A15 Mo3Al in Pm-3n, at 12 GPa | MACE-MPA-0 (machine-learned potential) | cell volume per atom 14.7 A^3/atom
HLuO₂ in P2₁/m, No. 11 | GGA-PBE | formation enthalpy -2.59 eV atom⁻¹
calcite-type AlBO₃ | HSE06 hybrid DFT | HSE06 bulk modulus 225 GPa | modulus of rigidity from HSE06 151 GPa | Young's modulus calculated with HSE06 369 GPa [expt.: bulk modulus 207.2 GPa (synchrotron powder XRD in a diamond anvil cell at room temperature)]
neodymium rhodium boride (NdRh₃B₂) in P6/mmm, No. 191 | r2SCAN+rVV10 | formation enthalpy -0.73 eV atom⁻¹
niobium titanium nitride (NbTi₃N₄) in Cmmm, No. 65 | r2SCAN meta-GGA | wavenumber of the lowest-lying optical phonon at the Brillouin zone centre (negative if imaginary) 146.5 1/cm
FeOS₄Sr₄ in Cmc2₁, No. 36 | r2SCAN meta-GGA | largest atom-resolved magnetic moment 3.05 Bohr magnetons | net magnetization 0.00 T | E(lowest non-FM order) − E(FM) -134 meV per magnetic atom
ZnSiN2 in R-3m, -1.6% biaxial strain in the (0001) plane | PET-OMAD-S (machine-learned potential) | cell volume per atom 8.3 A^3/atom
Mg2CrB6 in P6/mmm | r2SCAN meta-GGA | flat-surface absorptance averaged over the solar spectrum 49 % | plasmonic figure of merit −ε′/ε″ at 633 nm 0.00 | reflectance R at λ = 633 nm 46 % | ΔR between polarizations at 633 nm 16 points | plasma frequency anisotropy ω_p,mid/ω_p,max along the principal axes 0.96